* Ca2CoSn8 (space group No. 123): r2SCAN distance to the convex hull 94 meV/atom, atomisation energy per atom 3.38 eV per atom, electronic density of states at the Fermi level N(E_F) 0.32 per eV per atom, unenhanced Sommerfeld coefficient γ 8.4 mJ/(mol K²), mass per unit volume 6.70 g/cm³, formation energy with SOC -0.203 eV per atom
* Sc4GeTe2S (space group No. 10): r2SCAN distance to the convex hull 22 meV/atom, atomisation energy per atom 4.90 eV per atom, electronic density of states at the Fermi level N(E_F) 0.41 per eV per atom, unenhanced Sommerfeld coefficient γ 7.76 mJ/(mol K²), mass per unit volume 5.02 g/cm³, formation energy with SOC -1.455 eV per atom
* CuGeAsSe (space group No. 160): r2SCAN distance to the convex hull 0.0 meV/atom, atomisation energy per atom 3.48 eV per atom, electronic density of states at the Fermi level N(E_F) 0.12 per eV per atom, unenhanced Sommerfeld coefficient γ 1.12 mJ/(mol K²), mass per unit volume 5.54 g/cm³
* Ba2LaPtO6 (space group No. 225): r2SCAN distance to the convex hull 0.0 meV/atom, atomisation energy per atom 5.49 eV per atom, electronic density of states at the Fermi level N(E_F) 0.49 per eV per atom, unenhanced Sommerfeld coefficient γ 11.6 mJ/(mol K²), mass per unit volume 7.39 g/cm³, formation energy with SOC -2.439 eV per atom
* Ba3Cu4Al4 (space group No. 217): r2SCAN distance to the convex hull 127 meV/atom, atomisation energy per atom 3.42 eV per atom, electronic density of states at the Fermi level N(E_F) 1.07 per eV per atom, unenhanced Sommerfeld coefficient γ 27.7 mJ/(mol K²), mass per unit volume 4.99 g/cm³
* YRu2Ga2B (space group No. 123): PBEsol+DMFT electronic specific heat coefficient C_el/T 4.710 mJ/(mol K²)
* non-crystalline Hf–Al–O–N (34.4 at.% Hf, 2.6 at.% Al, 43.5 at.% O and 19.5 at.% N): r²SCAN+rVV10 (remark: a learned potential made the glass) phonon entropy S_ph (T = 300 K) 2.43 k_B per atom, zero-point vibrational energy 69.0 meV/atom
* perovskite YTiO3 (space group No. 62): r²SCAN+U equilibrium volume at 300 K 11.77 A^3/atom, density at 300 K 5.22 g/cm³, static bulk modulus 186 GPa, bulk modulus at 0 K 180 GPa, bulk modulus at 300 K 175 GPa, C_p(300 K) 100.5 J/(mol K); vs lab value: volume = 11.55 Å³/atom (293 K, diffraction), bulk modulus = 163 GPa (GdFeO3-type perovskite, isothermal, from high-pressure compression)
* La2Pd5Cu5 (space group No. 47): r2SCAN distance to the convex hull 9 meV/atom, atomisation energy per atom 4.49 eV per atom, electronic density of states at the Fermi level N(E_F) 0.31 per eV per atom, unenhanced Sommerfeld coefficient γ 8.6 mJ/(mol K²), mass per unit volume 9.24 g/cm³
* PdCu2Ag (space group No. 65): r2SCAN distance to the convex hull 61 meV/atom, atomisation energy per atom 3.72 eV per atom, electronic density of states at the Fermi level N(E_F) 0.26 per eV per atom, unenhanced Sommerfeld coefficient γ 2.48 mJ/(mol K²), mass per unit volume 10.31 g/cm³
* amorphous B67Si33 oxide: r²SCAN+rVV10 (remark: a learned potential made the glass) phonon entropy S_ph (T = 300 K) 1.68 k_B per atom, zero-point vibrational energy 121 meV/atom
* Ni4Au3 (space group I4/mmm): PBEsol+DMFT electronic specific heat coefficient C_el/T 93.03 mJ/(mol K²)
* Hf4PtGa (space group No. 124): r2SCAN distance to the convex hull 33 meV/atom, atomisation energy per atom 6.28 eV per atom, electronic density of states at the Fermi level N(E_F) 1.01 per eV per atom, unenhanced Sommerfeld coefficient γ 14.28 mJ/(mol K²), mass per unit volume 13.74 g/cm³, formation energy with SOC -0.628 eV per atom
* K2YbNb6Cl18 (space group No. 148): r2SCAN distance to the convex hull 0.0 meV/atom, atomisation energy per atom 4.24 eV per atom, electronic density of states at the Fermi level N(E_F) 0.41 per eV per atom, unenhanced Sommerfeld coefficient γ 26.2 mJ/(mol K²), mass per unit volume 3.72 g/cm³
* Sr2(SO3)(SO4) (space group No. 8): r2SCAN vibrational contribution to the entropy at 50 K 24 J/(mol K), vibrational contribution to the entropy at 100 K 76 J/(mol K), vibrational contribution to the entropy at 200 K 166 J/(mol K), vibrational contribution to the entropy at 298 K 236 J/(mol K), vibrational contribution to the entropy at 600 K 388 J/(mol K), vibrational contribution to the entropy at 1000 K 517 J/(mol K)
* TiPd2 (space group No. 139), uniaxial [100] strain of +2%: PBEsol+DMFT electronic specific heat coefficient C_el/T 5.007 mJ/(mol K²)